Simulation summary

Cs4CuAgAs2 (cesium copper silver arsenide) (C2/m, #12) by HSE06 hybrid DFT -> average volume per atom 36.7 Å³ per atom
Fe6HfGe4Si2 (P6/mmm, #191) by r2SCAN meta-GGA (remark: doubtful: this method may have relaxed the cell to another structure than the given one) -> average volume per atom 13.5 Å³ per atom
MgGa2Te4 (I-42m) by r2SCAN+rVV10 -> average volume per atom 31.6 Å³ per atom
double perovskite TaAlSr2O6 (Fm-3m, #225) by PBE0 -> average volume per atom 11.8 Å³ per atom
Zr2CS (R3m, #160) by r2SCAN meta-GGA -> average volume per atom 15.5 Å³ per atom; vs observed: Zr2CS (P63/mmc): volume = 15.12 Å³/atom (diffraction)
OsGa2 intermetallic (Fddd, #70) by DFT (PBEsol) -> average volume per atom 14.1 Å³ per atom
Sr2Rh2Cd intermetallic (Immm, #71) by r2SCAN meta-GGA -> average volume per atom 24.0 Å³ per atom
UO3 (Pnma) by r2SCAN meta-GGA -> average volume per atom 18.1 Å³ per atom; vs observed: UO3 (Pm-3m): volume = 18.06 Å³/atom (diffraction)
CsLi2ICl2 (I-42m, #121) by r2SCAN meta-GGA -> average volume per atom 29.5 Å³ per atom
BaCaAu2Ag2 intermetallic (P-3m1, #164), at 4 GPa by SevenNet-l3i5 (machine-learned potential) -> average volume per atom 24.7 Å³ per atom
VGe (vanadium germanide) (P2_13, #198) by DFT (PBEsol) -> average volume per atom 14.0 Å³ per atom
Mo5B6 (Cmmm) by r2SCAN meta-GGA -> average volume per atom 9.8 Å³ per atom
Tb2NiGa4Ge2 (terbium nickel gallium germanide) (I4/mmm, #139) by r2SCAN meta-GGA -> average volume per atom 18.6 Å³ per atom
C14H20N2S2 (P21/c) by r2SCAN+rVV10 -> average volume per atom 9.0 Å³ per atom
Sr4Ir2Zn3 intermetallic (C2/m, #12) by r2SCAN meta-GGA -> average volume per atom 26.8 Å³ per atom
Sc8TeO3 (I4mm, #107) by r2SCAN meta-GGA -> average volume per atom 19.3 Å³ per atom